Computed values

compound & space group & system & measured & functional & result \\
\hline
zinc oxysulfate & P2$_{1}$/m & copper substitutional on zinc, Wyck. 2a, frac. coords. 0 0 0 & - & r2SCAN with HSE06 band edges & (1+/0) defect level above the top of the valence band 0.90 eV; (1+/0) defect level below the bottom of the conduction band 4.72 eV; (0/1-) defect level above the top of the valence band 3.66 eV; (0/1-) defect level below the bottom of the conduction band 1.96 eV \\
Tc$_{2}$O$_{3}$Br$_{4}$ & C2/m & - & - & DFT-r2SCAN & mean-field ordering temperature 644 K; width of the magnon spectrum 216 meV \\
α-aluminum oxide & R$\bar{3}$c & complex of a carbon substitutional on aluminum and a zinc substitutional on aluminum & - & DFT-HSE06 & binding energy of the complex for E$_{F}$ at the VBM (positive = bound) 0.22 eV; binding energy of the complex for E$_{F}$ at midgap (positive = bound) 0.81 eV; binding energy of the complex for neutral defects (positive = bound) 4.54 eV \\
GaP$_{0.5}$As$_{0.5}$/Al$_{0.875}$In$_{0.125}$P on a (001) GaP substrate & - & - & - & HSE06 + spin-orbit coupling & conduction band offset ΔE$_{c}$ (positive if lower in the first layer) -0.531 eV; valence band offset ΔE$_{v}$ (positive if lower in the second layer) 0.809 eV; calculated band gap of the first layer 1.816 eV; calculated band gap of the second layer 2.093 eV \\
Bi2MgTiO6 & R3 & at 300 K & - & DFT-r2SCAN & median mean free path of heat-carrying phonons 35 nm; median group velocity of heat-carrying phonons 2.5 km s⁻¹; median phonon scattering time for heat-carrying modes 11 ps \\
UPSe & P4/nmm & - & UPSe (I4/mmm): saturation moment per atom = 0.3433 μB (5 K, spontaneous moment from easy-axis magnetisation) & DFT-r2SCAN & net magnetization 0.83 μB per atom \\
titanium diselenide & R$\bar{3}$m & two-dimensional (2D) nanosheet, 1-layer-thick film & - & r2SCAN+D3(BJ) & cleaving energy 0.38 J m⁻² \\
Sc4SnC2S & P-6m2 & - & - & DFT-r2SCAN & scandium 3d density of states at the Fermi energy per eV per scandium atom 0.28; tin 5s density of states at the Fermi energy per eV per tin atom 0.030; tin 5p density of states at the Fermi energy per eV per tin atom 0.30; carbon 2p density of states at the Fermi energy per eV per carbon atom 0.015; sulfur 3p density of states at the Fermi energy per eV per sulfur atom 0.015 \\
CaTe2 & Pa-3 & F on Te's site & - & r2SCAN+rVV10 with HSE06 band edges & zero-phonon energy for electron capture at a centre of charge +1 1.64 eV; E$_{rel}$ (e⁻ capture at q = +1) 1.23 eV; mean phonon energy of the q → q − 1 electron-capture transition with q = +1 9 meV; S (Huang–Rhys, lower bound) for e⁻ capture at q = +1 131.6; classical activation energy for non-radiative electron capture by a centre of charge +1 0.03 eV \\
CuTmB$_{5}$O$_{10}$ & Ibam & - & - & r2SCAN+U & net magnetic moment excluding 4f moments 1 μB per formula unit; magnetization excluding 4f moments 0.071 T \\
Ga$_{2}$AuIr$_{8}$Ta$_{9}$Ge$_{7}$ & Imm2 & - & - & Boltzmann equation in r2SCAN & κ$_{L}$,max/κ$_{L}$,min at 300 K (r2SCAN, BTE) 1.40; lattice contribution to the thermal conductivity along the least conducting axis at 300 K, calculated by solving the BTE with the r²SCAN functional 17.17 W/m·K; r2SCAN Boltzmann-equation mean phonon linewidth relative to frequency at 300 K 0.20 %; average κ$_{L}$ (r2SCAN, 300 K) 19.5 W/m·K \\
VMgCl$_{4}$ & P2/m & - & - & r2SCAN + spin-orbit coupling & MAE per unit volume 0.018 MJ/m³; magnetic anisotropy ΔE 0.014 meV per magnetic atom \\
InSiS$_{3}$ & P$\bar{3}$1m & - & - & DD-r2SCANH with spin-orbit coupling & calculated energy band gap 2.69 eV \\
NpMgBa$_{2}$S$_{5}$ & Cmc2$_{1}$ & - & - & DFT-HSE06 & calculated minimum direct energy gap 2.60 eV \\
IrVTi$_{2}$ & P4/mmm & - & - & DFT-r2SCAN & mean imaginary dielectric constant ε₂ due to interband transitions at wavelengths of 800 to 2500 nm 40 \\
GaCuV$_{2}$ & P4/mmm & - & - & r2SCAN + spin-orbit coupling & V orbital moment for magnetization along the c axis -0.017 μB; m$_{orb}$(V) for M ∥ a -0.019 μB \\